Calculated properties

crystal & symmetry & measured & functional & remark & result \\
\hline
Li2O2 & P-6m2 & Li2O2 (P63/mmc): optical gap = 3.0 eV (powder, 295 K, UV/Vis diffuse reflectance) & DFT-r2SCAN & - & calculated least direct gap 2.90 eV \\
Bi$_{2}$(SO$_{4}$)$_{3}$ & C2/c & - & DFT-HSE06 & - & calculated least direct gap 6.05 eV; calculated band gap with spin-orbit coupling 4.87 eV \\
AgHg$_{2}$AlTe$_{4}$ & I$\bar{4}$2m & - & DFT-HSE06 & - & calculated least direct gap 0.97 eV; calculated band gap with spin-orbit coupling 0.70 eV \\
Cs$_{3}$K$_{3}$CaBr$_{8}$ & R$\bar{3}$m & - & r2SCAN+rVV10 & - & calculated least direct gap 4.93 eV \\
MnTi$_{2}$O$_{5}$ & C2/c & - & DFT-HSE06 & - & calculated least direct gap 2.66 eV \\
MgV$_{2}$O$_{6}$ & P2$_{1}$ & - & DFT-HSE06 & - & calculated least direct gap 2.77 eV; calculated band gap with spin-orbit coupling 2.77 eV \\
In2GeSe & I-42d & - & DFT-HSE06 & - & calculated least direct gap 0.49 eV \\
Rb$_{2}$Sc$_{4}$O$_{7}$ & P$\bar{3}$1m & - & DFT-HSE06 & - & calculated least direct gap 6.14 eV; calculated band gap with spin-orbit coupling 5.99 eV \\
Pb2PaMoO6 & C2/m & - & r2SCAN+U & - & calculated least direct gap 1.20 eV; calculated band gap with spin-orbit coupling 0.95 eV \\
CaAs$_{2}$O$_{6}$ & P6$_{3}$/mcm & - & DFT-HSE06 & - & calculated least direct gap 5.95 eV; calculated band gap with spin-orbit coupling 5.65 eV \\
CaAt$_{2}$ & P$\bar{3}$m1 & - & DFT-HSE06 & - & calculated least direct gap 3.82 eV; calculated band gap with spin-orbit coupling 2.84 eV; calculated least direct gap with spin-orbit coupling 2.84 eV \\
MgCdSn$_{2}$P$_{4}$ & I$\bar{4}$ & - & DFT-HSE06 & - & calculated least direct gap 1.67 eV \\
Fr$_{2}$NaCmCl$_{6}$ & Fm$\bar{3}$m & - & DFT-HSE06 & - & calculated least direct gap 6.20 eV; calculated band gap with spin-orbit coupling 5.70 eV \\
FrAuNpTe3 & Cmcm & - & DFT-HSE06 & - & calculated least direct gap 1.30 eV \\
NaBa$_{3}$AuO$_{6}$ & R$\bar{3}$c & - & DFT-HSE06 & - & calculated least direct gap 3.56 eV; calculated band gap with spin-orbit coupling 3.59 eV; calculated least direct gap with spin-orbit coupling 3.59 eV \\
RbFeHfS$_{3}$ & P$\bar{1}$ & - & DFT-r2SCAN & - & calculated least direct gap 0.39 eV; calculated band gap with spin-orbit coupling 0.38 eV \\
KLi$_{2}$Sc$_{3}$S$_{6}$ & C2/m & - & DFT-HSE06 & - & calculated least direct gap 2.87 eV; calculated band gap with spin-orbit coupling 2.66 eV \\
BaAg2SiTe2Se2 & Fmm2 & - & DFT-HSE06 & - & calculated least direct gap 1.28 eV; calculated band gap with spin-orbit coupling 1.21 eV; calculated least direct gap with spin-orbit coupling 1.28 eV \\
ZnC2O4·4H2O & P3121 & - & DFT-HSE06 & - & calculated least direct gap 5.21 eV; calculated band gap with spin-orbit coupling 5.21 eV \\
RbCeZn$_{2}$Cl$_{8}$ & R$\bar{3}$ & - & DFT-HSE06 & - & calculated least direct gap 4.86 eV \\
UNpO$_{5}$ & C2/c & - & DFT-HSE06 & - & calculated least direct gap 2.57 eV \\
perovskite KNiF$_{3}$ & Pm$\bar{3}$m & band gap = 6.2 eV (cubic perovskite, approximate value) & r2SCAN+U & - & calculated least direct gap 5.11 eV \\
Cs$_{2}$Cu$_{3}$HfF$_{12}$ & R$\bar{3}$m & - & DFT-r2SCAN & - & calculated least direct gap 1.29 eV; calculated band gap with spin-orbit coupling 1.28 eV \\
Y$_{2}$TeSe$_{2}$ & Immm & - & DFT-HSE06 & - & calculated least direct gap 2.56 eV \\
NaAsTeO$_{6}$ & P$\bar{3}$1c & - & DFT-HSE06 & - & calculated least direct gap 4.97 eV; calculated band gap with spin-orbit coupling 4.77 eV; calculated least direct gap with spin-orbit coupling 4.96 eV \\
Cs2HfTe3 & C2/c & - & DFT-HSE06 & - & calculated least direct gap 1.71 eV \\
CrPS$_{4}$ & C2/m & optical gap = 1.4 eV (optical absorption edge) & DFT-HSE06 & - & calculated least direct gap 2.21 eV \\
PrNd$_{4}$N$_{5}$ & I4 & - & DFT-r2SCAN & 4f levels left out & calculated least direct gap 0.21 eV \\
K$_{2}$Zr$_{2}$O$_{5}$ & Pnna & - & DFT-HSE06 & - & calculated least direct gap 5.62 eV; calculated band gap with spin-orbit coupling 5.62 eV \\
CaAl2Si3O10 & Cc & - & DFT-HSE06 & - & calculated least direct gap 6.51 eV; calculated band gap with spin-orbit coupling 6.49 eV \\
CsK$_{2}$TcBr$_{8}$ & P2/m & - & DFT-HSE06 & - & calculated least direct gap 0.77 eV \\
Dy5Co(BO3)6 & P-3 & - & DFT-HSE06 & 4f levels left out & calculated least direct gap 4.22 eV \\